DFT results

Within DFT-PBEsol, Mg6S5Te in P3m1 (remark: doubtful) is found to have an orientationally averaged electronic relative permittivity ε_r,∞ of 4.489 and a long-wavelength index of refraction (isotropic average) of 2.119.
Within DFT-PBEsol, intermetallic Zr2Ag in I4/mmm (ε_biax = +1.5% in the (001) plane, all other strains zero) is found to have a lowest optical phonon frequency at Γ (imaginary shown as negative) of 113.3 cm⁻¹, a phonon-limited in-plane resistivity ρ_ab at 300 K of 29.92 μΩ-cm, a c-axis resistivity due to electron-phonon scattering at 300 K of 22.31 μΩ-cm, an EPC constant λ of 0.366 and an electron mean free path λ (300 K) of 6.708 nm.
Experiment gives VB (Cmcm) a density of 5.44 g/cm³ (CrB type, pycnometry) and a = 3.062, b = 8.05, c = 2.973 Å (295 K, diffraction, on the paper's own axes). Within DFT-PBEsol, CrB-type VB in Cmcm is found to have a density of 5.792 g/cm3, an average nearest-neighbor distance ⟨d_NN⟩ of 1.998 Å, a lattice parameter a of 3.015 Å, a unit cell dimension b of 7.971 Å, a lattice constant c of 2.947 Å and a mean distance between the vanadium site and the 7 closest atoms of 2.239 Å.
Within r²SCAN+rVV10, calcium yttrium antimonide (Ca3YSb3) in C2 is found to have a formation enthalpy of -1.29 eV per atom.
Within DFT-PBEsol, calcium nickel germanide (CaNi2Ge2) in I4/mmm is found to have a C33 of 152.3 GPa, a C44 of 44.89 GPa, a Poisson's ratio from the Hill-averaged bulk and shear moduli of 0.316, a longitudinal sound velocity v_l (polycrystalline) of 4.967 km/s, a speed of sound (shear waves, polycrystal) of 2.574 km/s and an elastic Debye temperature θ_D of 339.6 K.
A nanosheet of S3SeW2 in C2/m (1 ML) was studied in PBE+D3(BJ), where its cleavage energy E_cl equals 0.56 J m-2.
In the lab, CaMg2Sb2 (P-3m1) shows a volume of 28.51 Å³/atom (diffraction). Within DFT (LDA), calcium magnesium antimonide (CaMg2Sb2) in P-3m1 is found to have a cell volume per atom of 27.2 Å^3/atom.
gadolinium niobium boride (Gd2NbB6) in P6/mmm was studied in DFT-PBE, where its formation enthalpy equals -0.63 eV per atom.
Within r²SCAN+rVV10, stannous tungstate (SnWO4) in P21/c is found to have a calculated Kane energy E_P of the lowest direct interband transition of 0.00 eV.
Within DFT-r2SCAN, lanthanum strontium niobium oxide (LaSr2NbO6) in P4/mmm is found to have a cell volume per atom of 16.1 Å^3/atom.
Within r²SCAN+rVV10, thallium strontium iodide (Tl2SrI4) in I4/mmm is found to have a cell volume per atom of 39.5 Å^3/atom.
Within MACE-MPA-0 (machine-learned potential), AsCNbTi in P4/mmm is found to have a C44 of 64.54 GPa, a Poisson's ratio from the Hill-averaged bulk and shear moduli of 0.294, a longitudinal sound velocity v_l (polycrystalline) of 6.905 km/s, a speed of sound (shear waves, polycrystal) of 3.727 km/s and an elastic Debye temperature θ_D of 512.9 K.
Nb2SnSb3 in Fmm2 was studied in PBEsol, Reuss's bound at 300 K, where its Reuss-averaged bulk modulus at 300 K (PBEsol) equals 114.5 GPa.
intermetallic CoNiSn in P63/mmc was studied in DFT-r2SCAN, where its maximum local magnetic moment equals 1.66 μB, its magnetization equals 0.00 T, its Fermi-level spin polarization magnitude equals 0.0 % and its E(lowest non-FM order) − E(FM) equals -54 meV per magnetic atom.
Within DFT-r2SCAN, lanthanum gallium antimonide (LaGaSb2) in C2221 is found to have a cell volume per atom of 28.0 Å^3/atom.
intermetallic YbIrIn5 in P4/mmm was studied in DFT-r2SCAN, where its calculated energy gap equals 0.00 eV.
A nanosheet of BiGeSbTe4 in R3m (layer count 2) was studied in rev-vdW-DF2, where its hole conductivity effective mass (directional harmonic mean) equals 0.289 m₀.
Co2RhSn in F-43m (double counting: fixed, kelvin: 600) was studied in PBEsol+DMFT at 600 K with a fixed double counting, paramagnetic, where its paramagnetic DMFT band gap equals 0.0 eV, its largest PM-state long-lived site magnetic moment along one axis calculated with DMFT equals 1.9 μB and its largest DMFT instantaneous local moment m_inst along the spin quantisation axis equals 1.99 μB.
Within r²SCAN+D4, Cl2OSe in P-1 is found to have a density of 2.76 g/cm3 and a decomposition energy (negative if stable) of 6 meV per atom.
Within PET-MAD-S 1.6 (machine-learned potential), indium aluminum nitride (In2AlN3) in P-3m1 (uniaxial [0001] strain of -1.2%) is found to have a cell volume per atom of 11.0 Å^3/atom.
Within DFT-r2SCAN, lithium neodymium titanium oxide (LiNdTi2O6) in Pbcm is found to have a formation enthalpy of -3.31 eV per atom.
A Pd(Cu) center in intermetallic RuNiCu2Al4 in Cmmm (x_Pd = 12.5%) was studied in DFT (LDA), where its electronic DOS in a window of about ±0.4 eV centered on the Fermi energy equals 0.378 states/eV per atom.
InSiTe3 in P-31m was studied in r²SCAN+rVV10 with independent particles and r²SCAN+rVV10's gap, where its ε_∞ (IPA) equals 11.99 and its polarization-dependent absorption edge shift equals 0.07 eV.
Within DFT-PBEsol, a (101) slab of cesium iron arsenide (CsFe2As2) in I4/mmm (film 7.2 angstroms in thickness) is found to have a net magnetization of 0.64 Bohr magnetons per atom.
Within DFT-r2SCAN, YTiB4 in P6/mmm is found to have a net magnetization of 0.00 Bohr magnetons per atom.
Within LDA+SOC, a nanosheet of SeTeZr (double layer, interlayer rotation 180°, Se–Se eclipsed across the interface) is found to have an electronic DOS in a window of about ±0.2 eV centered on the Fermi energy of 0.289 states/eV per atom.
RbMoBr4 in P4/mmm was studied in r²SCAN+U+rVV10, where its density equals 3.66 g/cm3 and its decomposition energy (negative if stable) equals 229 meV per atom.
Cs2F6KSb in R3 was studied in DFT-r2SCAN, where its cell volume per atom equals 21.1 Å^3/atom.
Within DFT-r2SCAN, sodium lithium tungsten oxide (Na4Li2W3O12) in C2/c is found to have a cell volume per atom of 11.9 Å^3/atom.
Within DFT-r2SCAN, intermetallic CsPbSn in C2 is found to have a formation enthalpy of -0.27 eV per atom.
yttrium nickel silicide (Y12Ni5Si2) in Imm2 was studied in DFT-r2SCAN, where its maximum local magnetic moment equals 0.12 μB, its magnetization equals 0.02 T, its Fermi-level spin polarization magnitude equals 0.0 % and its E(lowest non-FM order) − E(FM) equals 4.3 meV per magnetic atom.
Li2SnTe2 in P-3m1 was studied in r²SCAN+rVV10, where its density equals 4.80 g/cm3, its decomposition energy (negative if stable) equals 52 meV per atom and its cohesion energy equals 3.11 eV per atom.